First-principles data

We ran r2SCAN with spin–orbit coupling on conduction electrons in cubic double perovskite Sr2ZnMoO6 and found that its (S²σ/τ)_max at room temperature is 21 ×10¹⁰ W/(m K² s), its (S²σ/τ)_max at T = 600 K is 42 ×10¹⁰ W/(m K² s) and its (S²σ/τ)_max at T = 900 K is 49 ×10¹⁰ W/(m K² s).
We ran BEEF-vdW on Cu3Ga2Sn (space group Amm2) (remark: doubtful: it includes the strain energy of another functional's geometry) and found that its E_f is 0.09 eV/atom.
When Li4Au5 (space group I4/mmm) is calculated with r2SCAN meta-GGA, the unscreened Drude plasma energy is 4.87 eV, the minimum Drude plasma frequency over polarization directions is 4.66 eV, the −Re(ε)/Im(ε) at a wavelength of 633 nm is 0.96, the absorptance averaged over the solar spectrum in the opaque limit is 31 %, the T_vis of a 10 nm film is 34 % and the spectral extent of optical hyperbolicity is 0.00 eV.
We ran r2SCAN meta-GGA on Zr3NbC4 (space group R-3m) and found that its u_rms of Zr along c at 298 K is 0.050 Å, its r.m.s. amplitude of thermal vibration of Zr transverse to the c-axis at T = 298 K is 0.049 Å, its u_rms of Nb along c at 298 K is 0.051 Å, its r.m.s. amplitude of thermal vibration of Nb transverse to the c-axis at T = 298 K is 0.062 Å, its u_rms of C along c at 298 K is 0.060 Å and its r.m.s. amplitude of thermal vibration of C transverse to the c-axis at T = 298 K is 0.060 Å.
We ran r2SCAN with HSE06 band edges on Li on Hg's site in HgRh2Se4 (space group Fd-3m) (in the growth that favours it most) (remark: further charges may be stable) and found that its E_form (EF at midgap) is 0.26 eV.
We ran r2SCAN meta-GGA on Sc3Cu4Si4 (space group Immm) and found that its pressure shift rate of the highest-frequency vibrational mode is 4.2 cm-1/GPa, its Grueneisen coefficient of the highest-lying vibrational mode is 1.32, its lowest mode gamma of vibrations at 50 cm-1 or higher is 1.3 and its bulk modulus (K) is 128 GPa.
We ran r2SCAN meta-GGA on Al and Y on each other's sites in YAlO3 (space group Pnma) (charge: 0) and found that its antisite pair formation energy (nearby sites) is 4.91 eV.
When La2PtAg (space group P21/m) is calculated with r2SCAN meta-GGA, the stiffness coefficient c44 is 16.5 GPa, the stiffness coefficient c55 is 11.2 GPa, the stiffness coefficient c66 is 22.5 GPa, the stiffness coefficient c15 is 4.1 GPa, the stiffness coefficient c25 is 6.0 GPa and the stiffness coefficient c35 is -3.1 GPa.
When HgBe3Te4 (space group Amm2) is calculated with CHGNet 0.3.0 (machine-learned potential), the cell volume per atom is 25.5 A^3/atom.
We ran TASK on PbZn2O3 (space group Immm) (lattice parameters set to BaZn2O3 values) and found that its theoretical electronic band gap is 2.31 eV.
We ran r2SCAN+rVV10 and r2SCAN on AgCd2InS4 (space group Cm) and found that its stiffness coefficient c11 is 81.6 GPa, its stiffness coefficient c12 is 47.2 GPa, its stiffness coefficient c13 is 49.5 GPa, its stiffness coefficient c22 is 82.4 GPa, its stiffness coefficient c23 is 50.9 GPa and its stiffness coefficient c33 is 77.7 GPa.
We ran PET-OMat-S (machine-learned potential) on Ag2AsS3 (space group Imm2) and found that its frequency of the lowest Γ-point optical mode (negative values denote imaginary frequencies) is 40.66 cm-1.
When a neutral V_Ni center in Ba2NiCuP2 (space group P-6m2) (Ni-rich growth conditions) is calculated with r2SCAN meta-GGA, the formation energy before geometry optimization is 0.78 eV and the variation of the total magnetic moment is 0.0 μ_B.
When positive charge carriers (holes) in SrSiP2 (space group I-42d) is calculated with r2SCAN with spin–orbit coupling, the maximum power factor per unit relaxation time (PF/τ) for Seebeck magnitudes ≥ 100 μV/K at 900 K is 14 ×10¹⁰ W/(m K² s).
When Cs(NH3)NH2 (space group Pnma) is calculated with r2SCAN meta-GGA, the shortest N–H distance is 1.02 Å and the shortest Cs–N distance is 3.02 Å.
We ran r2SCAN meta-GGA on MnAl5 (space group P-62m) (+1.5% (0001) biaxial strain) and found that its frequency of the lowest Γ-point optical mode (negative values denote imaginary frequencies) is 183.6 cm-1.
We ran r2SCAN+rVV10 on the CuAlO2 (01−12) (delafossite structure)–Ir (111) interface (remark: this method failed a lab check: a work of adhesion's change between two substrates) and found that its separation work is 1.46 J/m², its work of adhesion (capped at twice the metal surface energy) is 1.46 J/m² and its angle of contact is 120 deg.
We ran r2SCAN+rVV10 on NaMn(SCN)3·3H2O (space group P-3) and found that its Pugh's ratio B/G is 2.34, its longitudinal acoustic velocity is 4.03 km s⁻¹, its transverse sound velocity is 2.10 km s⁻¹, its Debye velocity is 2.35 km s⁻¹, its θ_Debye is 296 K and its minimum phonon thermal conductivity is 0.82 W m⁻¹ K⁻¹.
We ran r2SCAN with HSE06 band edges on N on O's site in monoclinic Y2O3 (space group C2/m) (site 2a at 0 0 0) (remark: further charges may be stable) and found that its zero-phonon line for electron capture in charge state 0 is 3.54 eV.
When BaZnSn (space group P63/mmc) is calculated with r2SCAN with spin–orbit coupling (remark: The undoped crystal's own electrons and holes change the coefficient by 10 μV/K or more up to 10²⁰ per cm³ at 300 K, up to 10²⁰ at 600 K and up to 10²¹ at 900 K, and the second set's often at heavier doping and lower temperature too. Those values, of which some even have their sign reversed, hang on the overlap, and on giving electrons and holes the same relaxation time. r2SCAN can close a real gap), the intrinsic a-axis conductivity per unit relaxation time (σa/τ) at room temperature is 61 ×10¹⁸ per Ω m s, the intrinsic a-axis conductivity per unit relaxation time (σa/τ) at T = 600 K is 63 ×10¹⁸ per Ω m s, the intrinsic a-axis conductivity per unit relaxation time (σa/τ) at T = 900 K is 67 ×10¹⁸ per Ω m s, the c-axis electrical conductivity per relaxation time σ/τ of the undoped material at room temperature is 17 ×10¹⁸ per Ω m s, the c-axis electrical conductivity per relaxation time σ/τ of the undoped material at 600 K is 17 ×10¹⁸ per Ω m s and the c-axis electrical conductivity per relaxation time σ/τ of the undoped material at 900 K is 17 ×10¹⁸ per Ω m s.
When SrMgPd2Ga2 (space group P-3m1) is calculated with r2SCAN meta-GGA (remark: metallic, and in good metals electrons carry most of the heat), the Pugh's ratio B/G is 2.32, the longitudinal acoustic velocity is 4.18 km s⁻¹, the transverse sound velocity is 2.18 km s⁻¹, the Debye velocity is 2.44 km s⁻¹, the θ_Debye is 266 K and the minimum phonon thermal conductivity is 0.64 W m⁻¹ K⁻¹.
We ran r2SCAN meta-GGA on Ti2SnS4 (space group C2/m) and found that its cell volume per atom is 21.1 A^3/atom.
When Tutton salt Rb2Cu(SO4)2·6H2O is calculated with r2SCAN+U, the cell volume per atom is 11.0 A^3/atom. Measurements on Rb2Cu(SO4)2·6H2O (P21/c) find a volume of 11.08 Å³/atom (298 K, diffraction).
When ordered Mg0.75Hg0.25Cl2 (space group R-3m) is calculated with r2SCAN+rVV10, the E(VB) − E(VB−1) is 0.00 eV.
We ran dielectric-dependent PBE0 on the a-Ga0.5Ta0.5O1.45N0.36–GaN interface (remark: a learned potential made the glass) and found that its theoretical electronic band gap of the insulating layer is 4.679 eV.
We ran HSE06 hybrid DFT on a (001) slab of Ba2CoO4 (space group Pnma) (Ba termination above 2 O, from the bulk band edges) and found that its surface ionisation energy is 4.89 eV.
We ran r2SCAN+U on Tl3CuMn2Cl9 (space group C2/m) and found that its electron effective mass m* is 0.73 mₑ.
We ran r2SCAN meta-GGA on Ni2In-type calcium hydride and found that its bulk modulus B0 is 50 GPa.
We ran GW (G0W0@r2SCAN) on LaNaSeSO8 (space group P3m1) (lattice parameters set to LaAgSeSO8 values) and found that its theoretical direct gap Eg,dir is 7.583 eV.
We ran r2SCAN meta-GGA on Zn2Ga5Sn (space group Immm) and found that its Zn 3d partial density of states at the Fermi level per eV per Zn atom is 0.014, its Ga 4s partial density of states at the Fermi level per eV per Ga atom is 0.12, its Ga 4p partial density of states at the Fermi level per eV per Ga atom is 0.26, its Sn 5s partial density of states at the Fermi level per eV per Sn atom is 0.063 and its Sn 5p partial density of states at the Fermi level per eV per Sn atom is 0.52.
When Zr6GaBi2 (space group P-62m) is calculated with r2SCAN meta-GGA, the ωp (E ∥ a) is 1.3 eV and the c-axis plasma frequency is 2.6 eV.
When Ba2HoPaSb4 (space group P2/m) is calculated with r2SCAN+rVV10, the electron effective mass m* is 0.40 mₑ.